DFT results

Crystal, Space group, System, Theory, Volume [Å³/atom], measured
tetragonal PbRb2P4O12, No. 82, -, r2SCAN, 15.8, -
Y3RuAg2, P4/mmm, -, r2SCAN, 22.3, -
triclinic C14H14N4O4, No. 2, -1.5% isotropic strain within the (001) plane, r²SCAN+rVV10, 8.9, "unstrained C14H14N4O4 (P-1): volume = 9.93 Å³/atom (298 K, diffraction)"
IrCoCu2Al6, P3m1, -, PBEsol, 14.5, -
monoclinic CdPbBr2I2, No. 12, -, LDA, 33.3, -
trigonal Au2YBaSb2, No. 164, -, r²SCAN+rVV10, 27.2, -
tetragonal Li2Be2PBi, No. 99, -, PBEsol, 15.7, -
Ba2STe, P4/mmm, -, PBEsol+D3(BJ), 36.0, -
rhombohedral Al6CuAgBa2, No. 166, -, PET-OMat-S (machine-learned potential), 23.9, -
rhombohedral Al2TlRbBr8, No. 148, -, r²SCAN+rVV10, 34.0, -
trigonal PbCdSeTe, No. 156, -, PBEsol, 35.8, -
hexagonal calcium zinc oxysulfide (CaZnOS), No. 186, -, r2SCAN, 17.3, -
orthorhombic Al5InSb6, No. 21, -, optPBE-vdW, 31.5, -
monoclinic IrRb5O6, No. 12, -, r2SCAN, 18.9, -
Sr2Ga2Al, C2/m, -, r2SCAN, 28.4, -
rhombohedral RuCoTi2Si2, No. 160, -, HISS, 15.1, -